1. BaN2F (space group No. 59): r2SCAN net moment 0.25 μB/atom
2. Zr5Bi4 (space group I4/m): r²SCAN+rVV10 net moment 0.30 μB/atom
3. UCu2Na2Se4 (space group No. 12): r2SCAN net moment 0.00 μB/atom
4. MnLuCsSe3 (space group No. 63): r²SCAN+rVV10 net moment 0.00 μB/atom
5. Mn2TiTe6 (space group No. 12): rev-vdW-DF2 net moment 0.54 μB/atom
6. 1T-CrTe2 (space group P-3m1): LDA net moment 0.79 μB/atom; vs observed: saturation moment per atom 0.5667 μB
7. FeTl5Cl8 (space group No. 216): r²SCAN+U+rVV10 net moment 0.00 μB/atom
8. Cu(H2PO2)2 (space group Pbca): r²SCAN+rVV10 net moment 0.00 μB/atom
9. Rh3Mg2Pa (space group No. 65): r2SCAN net moment 0.00 μB/atom
10. Cu5Tl2Te5 (space group No. 63): PBEsol net moment 0.00 μB/atom
11. Ti3LaO7 (space group No. 11): r²SCAN+U net moment 0.00 μB/atom
12. Ag2CsF5 (space group No. 15): r2SCAN net moment 0.00 μB/atom
13. TiMoFe4 (space group F-43m): r2SCAN net moment 1.57 μB/atom
14. Cu2Li2F5 (space group No. 11): r2SCAN net moment 0.11 μB/atom
15. Nb18Fe4O51 (space group No. 12): r2SCAN net moment 0.00 μB/atom
16. Au5SrBa8 (space group No. 12): r2SCAN net moment 0.02 μB/atom